| crystal | symmetry | functional | volume [Å³/atom] | expt. |
|---|---|---|---|---|
| δ-TiH2 | Fm-3m | PBE | 7.2 | volume = 7.25 Å³/atom (diffraction) |